crystal, space group, case, experimental value, method, volume [Å³/atom]
rhombohedral barium palladium indium phosphide (Ba2Pd6InP), "R-3m, rhombohedral", -, -, r2SCAN meta-GGA, 22
YMg4Pd, Pmma, -, -, r2SCAN meta-GGA, 22
orthorhombic Zn5Se4Te, "Imm2, orthorhombic", -, -, PET-OMAD-S+D3(BJ) (machine-learned potential), 23
TiVMn2S8, P-1, -, -, r²SCAN+rVV10, 18
cubic Mg-Sc-Pt-Cu compound MgScPtCu, "F-43m, cubic", -, -, DFT (PBEsol), 16
L21 FeCo2Ga, -, under uniaxial strain of +1.5% in the [111] direction, unstrained FeCo2Ga (Fm-3m): volume 11.80 Å³/atom (diffraction), CHGNet 0.3.0 (machine-learned potential), 12
tetragonal hafnium titanium zirconium silicide (HfTiZr4Si4), "P4/m, tetragonal", "biaxial ε∥ = +2%, (001) plane", -, DFT (PBEsol), 18
Cd3HgTe4, Pm-3m, -, -, WC, 27